r2SCAN run on PdBi (P63/mmc) finished: average volume per atom = 22.7 A^3/atom [measured: volume = 22.04 Å³/atom (diffraction)]
PBEsol+D3 run on BeCdSi2P4 (I-4) finished: average volume per atom = 18.3 A^3/atom
PBEsol run on MoMnCo6 (P-6m2) (remark: doubtful) finished: average volume per atom = 10.7 A^3/atom
r²SCANh run on chalcopyrite lithium aluminum ditelluride finished: average volume per atom = 30.0 A^3/atom
r2SCAN run on Sc6Ni5Ir (Cmmm) finished: average volume per atom = 15.8 A^3/atom
MACE-MPA-0 (machine-learned potential) run on hexagonal zirconium(II) oxide finished: average volume per atom = 13.1 A^3/atom [measured: ZrO (Fm-3m): volume = 12.33 Å³/atom (diffraction)]
PET-OMat-S (machine-learned potential) run on EuNiCu2 (R3m) finished: average volume per atom = 18.3 A^3/atom
HSE06 run on PtPd6Ag (Fm-3m) finished: average volume per atom = 15.2 A^3/atom